1. AcK2Nb2O7 (space group I4/mmm): linear response in r2SCAN electron-phonon coupling λ in r2SCAN 0.33
2. rocksalt AsSn: linear response in r2SCAN electron-phonon coupling λ in r2SCAN 0.55 [observed: electron–phonon coupling constant = 0.62 (by McMillan's formula, from transport and heat capacity measurements)]